First-principles data

We ran HISS on W2TaAl3 (#65) and found that its lowest zone-centre optic mode frequency (negative when imaginary) is 91.79 cm⁻¹.
When MnScSn2Te5 (#36) is calculated with r2SCAN+rVV10, the magnetization M is 0.49 μ_B/atom.
When BaRh2BiSb (#11) is calculated with r2SCAN, the volume per atom is 24.1 Å3/atom.
We ran r2SCAN on RbLi2CuS2 (#139) and found that its effective mass of electrons is 0.60 m₀.
When half-Heusler TiNiGe (#216) (+2.4% uniaxial strain along [111]) is calculated with r2SCAN, the effective mass of electrons is 0.96 m₀.
We ran r2SCAN on YAl2N3 (#36) (at 600 K) and found that its percentage ratio of third-order to harmonic forces under classical thermal sampling is 19, its four-phonon share of heat-carrying phonon scattering in per cent is 9 and its 100 × κC/(κP + κC) is 5.
When L12 TaRh3 is calculated with r2SCAN, the volume per atom is 14.4 Å3/atom. Experimentally, TaRh3 (Pm-3m) has a volume of 14.38 Å³/atom (diffraction).
When Bi2P4O13 (C2/c) is calculated with r2SCAN, the dNN(P–O) is 1.49 Å and the dNN(Bi–O) is 2.21 Å.
When Sr2FeUO6 (#14) is calculated with r2SCAN+U, the shear modulus G is 46.3 GPa, the Young's modulus is 123 GPa, the Poisson ratio (ν) is 0.33, the crystallographic density Dx is 6.68 g cm⁻³, the hydrostatic bulk modulus is 117 GPa and the elastic anisotropy index Aᵁ is 0.20.
When HfHgTe2 (#166) is calculated with vdW-DF3-opt1, the DOS within ~0.2 eV of EF is 0.214 states/eV per atom and the Fermi-surface average of vF is 5.228 10⁵ m/s.
When tetragonal CdZnTe2 (100) [zincblende (110)]/half-Heusler TmNiSb (110) is calculated with r2SCAN+rVV10, the work of separation per unit area is 1.62 J/m², the closest atomic contact across the interface is 2.65 Å and the interface dipole Δ is 0.22 eV.
We ran r2SCAN+rVV10 shifted to the HSE06 gap on Sr4SiP4 (#218) and found that its long-wavelength index of refraction is 2.72, its high-frequency dielectric constant is 7.42, its 589 nm refractive index is 3.30, its direct absorption onset at α = 1 μm⁻¹ is 2.07 eV, its calculated absorption onset relative to the band gap is 0.07 eV and its direct absorption onset at α = 10 μm⁻¹ is 2.42 eV.
We ran r2SCAN on Ge5Te6 (#163) and found that its volume per atom is 31.3 Å3/atom.
We ran r2SCAN+rVV10 on Rb2LaNpSe4 (#10) and found that its magnitude of ms(Np) with SOC is 3.60 Bohr magnetons.
We ran DD-RSH-CAM on a tellurium vacancy defect in InTe (#160) (site 3a at 0 0 0.49) and found that its acceptor ionization energy (0/-1) is 0.71 eV, its transition level ε(0/-1) measured down from the CBM is 0.54 eV, its transition level ε(-1/-2) measured from the VBM is 0.88 eV and its transition level ε(-1/-2) measured down from the CBM is 0.36 eV.
We ran r2SCAN on YRuSn3 (#107) and found that its mean atoms-in-molecules (AIM) charge on Y is 1.69 e, its mean atoms-in-molecules (AIM) charge on Ru is -1.07 e and its mean atoms-in-molecules (AIM) charge on Sn is -0.21 e.